Compound & Symmetry & Theory & Remark & Result & observed \\
\hline
rhombohedral ClCoTh & R-3m & r2SCAN+rVV10 & - & largest local moment 0.44 μ_B; μ_0M_s 0.00 T; absolute DOS spin polarization at E_F 0.00 %; energy of the lowest non-ferromagnetic order relative to the ferromagnetic state -37 meV per magnetic atom & - \\
monoclinic Cu(HSO₄)₂ (cupric bisulfate) & P2₁/c & DFT (PBEsol) & - & largest local moment 0.64 μ_B; μ_0M_s 0.08 T; energy of the lowest non-ferromagnetic order relative to the ferromagnetic state 1 meV per magnetic atom & - \\
tetragonal MnPdZn & P4/mmm & DFT (r2SCAN) & - & largest local moment 3.92 μ_B; μ_0M_s 0.00 T; absolute DOS spin polarization at E_F 0.00 %; energy of the lowest non-ferromagnetic order relative to the ferromagnetic state -136 meV per magnetic atom & - \\
La2NbO4 & Cm & DFT (r2SCAN) & - & largest local moment 0.12 μ_B; μ_0M_s 0.02 T; absolute DOS spin polarization at E_F 4 % & - \\
B2 CoHf & Pm-3m & DFT (r2SCAN) & - & largest local moment 1.44 μ_B; μ_0M_s 0.35 T; absolute DOS spin polarization at E_F 63 %; energy of the lowest non-ferromagnetic order relative to the ferromagnetic state 34.1 meV per magnetic atom & - \\
monoclinic Al₈O₂₄ThY₇ & Pm & DFT (r2SCAN) & - & largest local moment 0.20 μ_B; μ_0M_s 0.00 T; energy of the lowest non-ferromagnetic order relative to the ferromagnetic state -5 meV per magnetic atom & - \\
Lu2Co3Ru & P63/mmc & DFT (r2SCAN) & - & largest local moment 1.72 μ_B; μ_0M_s 0.56 T; absolute DOS spin polarization at E_F 52 %; energy of the lowest non-ferromagnetic order relative to the ferromagnetic state 5 meV per magnetic atom & - \\
MnF3 & C2/c & r2SCAN+U & - & largest local moment 3.31 μ_B; μ_0M_s 0.92 T; energy of the lowest non-ferromagnetic order relative to the ferromagnetic state 8 meV per magnetic atom & ordered moment 4 μB (monoclinic, for Mn, neutron diffraction) \\
tetragonal MoNb₂O₆ & P4₂/mnm & DFT (r2SCAN) & - & largest local moment 1.05 μ_B; μ_0M_s 0.00 T; energy of the lowest non-ferromagnetic order relative to the ferromagnetic state -67 meV per magnetic atom & - \\
tetragonal Co₂Se₅Y₂ & P-4m2 & r2SCAN+rVV10 & - & largest local moment 2.29 μ_B; μ_0M_s 0.00 T; energy of the lowest non-ferromagnetic order relative to the ferromagnetic state -142 meV per magnetic atom & - \\
rhombohedral Mg₂Mo₂N₁₀Si₂Ta₃ & R3m & DFT (r2SCAN) & the magnetic order is undecided & largest local moment 0.11 μ_B; μ_0M_s 0.04 T; absolute DOS spin polarization at E_F 55 % & - \\
O3-lithium chromite & - & r2SCAN+U & - & largest local moment 2.41 μ_B; μ_0M_s 0.00 T; energy of the lowest non-ferromagnetic order relative to the ferromagnetic state -45 meV per magnetic atom & ordered moment 2.68 μB (for Cr, neutron diffraction) \\
ScFe4Al8 & I4/mmm & DFT (r2SCAN) & - & largest local moment 1.92 μ_B; μ_0M_s 0.42 T; absolute DOS spin polarization at E_F 44 %; energy of the lowest non-ferromagnetic order relative to the ferromagnetic state 11 meV per magnetic atom & ordered moment 1.23 μB (single crystal, for Fe, 8 K, single-crystal neutron diffraction) \\
cubic CuLiMn₃Se₄ & P-43m & DFT (r2SCAN) & - & largest local moment 4.25 μ_B; μ_0M_s 0.00 T; energy of the lowest non-ferromagnetic order relative to the ferromagnetic state -114 meV per magnetic atom & - \\
Fe3Te & Pmmn & DFT (r2SCAN) & the magnetic order is undecided & largest local moment 2.95 μ_B; μ_0M_s 1.35 T; absolute DOS spin polarization at E_F 8 %; energy of the lowest non-ferromagnetic order relative to the ferromagnetic state 1 meV per magnetic atom & - \\
orthorhombic KMnCl₃ (potassium manganese trichloride) & Pnma & r2SCAN+rVV10 & - & largest local moment 4.38 μ_B; μ_0M_s 0.00 T; energy of the lowest non-ferromagnetic order relative to the ferromagnetic state -1 meV per magnetic atom & ordered moment 3.78 μB (orthorhombic, for Mn, 1.4 K) \\